Computed values

We ran r2SCAN meta-GGA on MgAgP (space group F-43m) and found that its computed band gap is 0.47 eV. When Li3Ag9Au4Te8 (space group C2) is calculated with HSE06 hybrid DFT, the computed band gap is 0.67 eV. When In2ZrBr6 (space group Fm-3m) is calculated with HSE06 hybrid DFT, the computed band gap is 3.32 eV. When ScLiGe (space group P63mc) is calculated with SCAN, the computed band gap is 0.00 eV. When Be3H4Cl2 (space group P1) is calculated with HSE06 hybrid DFT, the computed band gap is 6.61 eV. We ran HSE06+D3 on Mg2P2Se6 (space group R-3) and found that its computed band gap is 3.00 eV. We ran r2SCAN+rVV10 on Hg2Zn3(CN)4Cl2 (space group Cm) and found that its computed band gap is 3.36 eV. We ran r2SCAN meta-GGA on BaAl2O(BO3)2 (space group C2) and found that its computed band gap is 5.14 eV. Experimentally, BaAl2O(BO3)2 (R32) has an optical gap of 6.19 eV. We ran HSE06 hybrid DFT on RbSbF6 (space group R-3) and found that its computed band gap is 7.77 eV. When thallous oxide (space group R-3m) is calculated with HSE06 hybrid DFT, the computed band gap is 0.76 eV. We ran r2SCAN meta-GGA on Ce2ZrO6 (space group P-3m1) and found that its computed band gap is 2.07 eV. When Li3NbS4 (space group P-43m) is calculated with r2SCAN meta-GGA, the computed band gap is 3.12 eV.